formula, symmetry, case, functional, remark, formation enthalpy [eV atom⁻¹], measured
SnZrSSe3, -, free-standing 2D crystal, DFT (LDA), -, -0.85, -
PuSr2RbO5, "Immm, orthorhombic", -, r2SCAN+U, -, -2.91, -
potassium trihydrogen selenite (KH3Se2O6), "Pbcn, orthorhombic", -, DFT-PBEsol, -, -1.13, "formation enthalpy -1329.1 kJ/mol (polycrystal, 298.15 K, solution calorimetry)"
Ac2YK3O6, "C2/m, monoclinic", -, DFT-r2SCAN, -, -2.84, -
TaNbS3Te, "P3m1, trigonal", -, DFT (LDA), -, -0.99, -
Cu2Au2Ag, "C2/m, monoclinic", -, DFT-HSE06, -, -0.04, -
A15 GaMo3, -, -, HSEsol, -, -0.20, "formation enthalpy -66.4 kJ/mol (powder, high-temperature direct synthesis calorimetry)"
NbAu2CuTe4, "P-42m, tetragonal", -, r2SCAN+rVV10, -, -0.28, -
Np2YRb3Se6, "C2/m, monoclinic", -, r2SCAN+rVV10, -, -1.88, -
Pt4PdSb, "P-1, triclinic", -, DFT-r2SCAN, -, -0.12, -
KSrI3, Cmcm, -, r2SCAN+rVV10+SOC, -, -2.08, -
AlGe3N5, "C2/m, monoclinic", -, DFT-r2SCAN, -, -0.45, -
YCuZnAl2, I4mm, -, DFT-PBEsol, -, -0.45, -
C8H7ClN2, "C2/c, monoclinic", -, r2SCAN+rVV10, -, 0.01, -
La2ScAlO6, R-3, -, MS2, doubtful: it includes the strain energy of another functional's geometry, -3.63, -
inverse perovskite barium lithium fluoride, -, -, DFT-r2SCAN, -, -3.80, -
BiInTi, "Fddd, orthorhombic", -, DFT-r2SCAN, -, -0.12, -
ZrCu2Te2S, "C2/m, monoclinic", -, DFT-r2SCAN, -, -0.73, -
monoclinic GaTe, C2/m, -, DFT (LDA), -, -0.30, "formation enthalpy -78.8 kJ/mol (298 K, calorimetry)"
Co2Gd2I, "P-6m2, hexagonal", -, DFT-r2SCAN, -, -0.58, -
SnNaF5, "C2/c, monoclinic", -, DFT-r2SCAN, -, -2.83, -
AlGeSi6, "R3, rhombohedral", -, DFT-HSE06, doubtful: it includes the strain energy of another functional's geometry, 0.22, -
Pb4GeSn3, "Amm2, orthorhombic", -, r2SCAN+rVV10, -, 0.18, -
NbFeRuAl, F-43m, -, DFT-r2SCAN, -, -0.46, -